DFT-PBEsol run on rock-salt TiN (Fm-3m), +2.4% uniaxial strain along [001] finished: density = 5.441 g/cm^3, mean distance to the closest neighbouring atom = 2.094 angstrom, smallest first-neighbour distance of titanium = 2.094 angstrom, maximum first-shell Ti–neighbour separation r_max = 2.152 angstrom, average transverse strain = -0.355 % [expt.: unstrained TiN (face-centred cubic, Fm-3m): density = 5.43 g/cm³]
r2SCAN+rVV10 run on rhombohedral MnGeF₆ (R-3) finished: density = 4.14 g/cm^3, formation energy ΔE_cp relative to the most competing phases = -116 meV atom⁻¹, E_coh per atom = 4.42 eV per atom
optB88-vdW run on MoReS4 (Pmma), sheet, 2 layers finished: cleavage energy = 0.51 J m-2
DFT-PBEsol run on cubic TaPt₂Ga (Fm-3m) finished: lowest Γ-point phonon frequency excluding acoustic modes (imaginary reported as negative) = 32.15 cm⁻¹
DFT-HSE06 run on orthorhombic InO(OH) (Pmn2₁) finished: calculated E_gap = 3.53 eV [expt.: optical gap = 3.7 eV (at an unstated temperature, by diffuse reflectance, on a powder)]
DFT-PBEsol run on tetragonal TiVC₂ (P4/mmm) finished: E_f = -0.72 eV per atom
DFT-r2SCAN run on Al2NP (R-3m) finished: in-plane ρ_0 × λ (⊥ c) = 13.12 10⁻¹⁶ Ω m², c-axis resistivity–mean free path product = 24.86 10⁻¹⁶ Ω m²
DFT-r2SCAN run on triclinic Gd₃(BO₃)S₃ (P-1) finished: density = 6.14 g/cm^3, formation energy ΔE_cp relative to the most competing phases = 0 meV atom⁻¹, E_coh per atom = 6.40 eV per atom
DFT (LDA) run on tetragonal Y₂CdH₂ (I4/mmm) finished: cell volume per atom = 16.2 Å^3/atom
DFT-r2SCAN run on NiPtCu2 (I4/mmm) (remark: without LO-TO splitting) finished: highest phonon wavenumber at q = 0 (without LO–TO splitting) = 248 cm⁻¹
r2SCAN+rVV10 run on KNbSeBr4 (C2) finished: net spin moment = 0.00 μ_B/atom
DFT-r2SCAN run on NaNb3O6 (Immm) finished: density = 5.53 g/cm^3, E_coh per atom = 6.45 eV per atom, density of states at the Fermi energy = 0.10 per eV per atom